- PrZr2F11 (Ibam, Z = 4, 293 K, diffraction): unit cell volume (experimental) 841.3 Å³, or 15.02 Å³ per atom
- Cs2V4Zn4O15 (C2/c, 100 atoms per cell, 273 K, diffraction): unit cell volume (experimental) 1719 Å³, or 17.19 Å³ per atom
- K2IrBr6 (Fm-3m, Z = 4, single crystal, 250 K, single-crystal X-ray diffraction): unit cell volume (experimental) 1087 Å³, or 30.20 Å³ per atom
- TmInCu2 (Fm-3m, Z = 4, diffraction): unit cell volume (experimental) 276 Å³, or 17.25 Å³ per atom
- K11LiMn4O16 (I-42m, 64 atoms per cell, diffraction): unit cell volume (experimental) 1085 Å³, or 16.95 Å³ per atom
- PrO (Fm-3m, Z = 4, powder): unit cell volume (experimental) 127.3 Å³, or 15.92 Å³ per atom
- Ag2O (cubic C3, Pn-3m, 6 atoms per cell): unit cell volume (experimental) 105.6 Å³, or 17.60 Å³ per atom
- C6H6ON2S2 (P21, Z = 2, 203 K, diffraction): unit cell volume (experimental) 400.8 Å³, or 11.79 Å³ per atom
- B10H14S (P212121, Z = 4, 150 K, diffraction): unit cell volume (experimental) 989.3 Å³, or 9.89 Å³ per atom
- Li2GeAu (F-43m, 16 atoms per cell, diffraction): unit cell volume (experimental) 234.9 Å³, or 14.68 Å³ per atom
- H2C2N (Pna21, Z = 8, 232 K, diffraction): unit cell volume (experimental) 418.3 Å³, or 10.46 Å³ per atom
- TiAl3 (D0_22, I4/mmm, 8 atoms per cell): unit cell volume (experimental) 127 Å³, or 15.88 Å³ per atom
- VAg2O3F (P21/c, 56 atoms per cell, 153 K, diffraction): unit cell volume (experimental) 735.1 Å³, or 13.13 Å³ per atom
- Cu2CoSnSe4 (I-42m, Z = 2, X-ray powder diffraction): unit cell volume (experimental) 363.4 Å³, or 22.72 Å³ per atom
- K2IrCl6 (Fm-3m, Z = 4, 300 K, synchrotron powder XRD): unit cell volume (experimental) 932.7 Å³, or 25.91 Å³ per atom
- La4Te3N2 (Pnma, Z = 4, single crystal, single-crystal X-ray diffraction): unit cell volume (experimental) 1026 Å³, or 28.50 Å³ per atom
- Cr3GaN (perovskite, Pm-3m, 5 atoms per cell): unit cell volume (experimental) 58.21 Å³, or 11.64 Å³ per atom
- NiSbSe (P213, Z = 4): unit cell volume (experimental) 225.9 Å³, or 18.82 Å³ per atom
- Li3Hg (cubic, Fm-3m, 16 atoms per cell, cell of 16 atoms): unit cell volume (experimental) 280.8 Å³, or 17.55 Å³ per atom
- K3B12H12I (R-3m, hexagonal axes, Z = 3, diffraction): unit cell volume (experimental) 1024 Å³, or 12.19 Å³ per atom
- ReAgH3C2N3O4 (P-1, Z = 4, 296 K, diffraction): unit cell volume (experimental) 688.8 Å³, or 12.30 Å³ per atom
- LiMnO2 (Pmmn, Z = 2, powder, Rietveld refinement): unit cell volume (experimental) 73.84 Å³, or 9.23 Å³ per atom
- CaPH5O6 (Cc, 52 atoms per cell, 100 K, diffraction): unit cell volume (experimental) 486.3 Å³, or 9.35 Å³ per atom
- LaC2 (CaC2 type, tetragonal, I4/mmm, 6 atoms per cell): unit cell volume (experimental) 100.8 Å³, or 16.80 Å³ per atom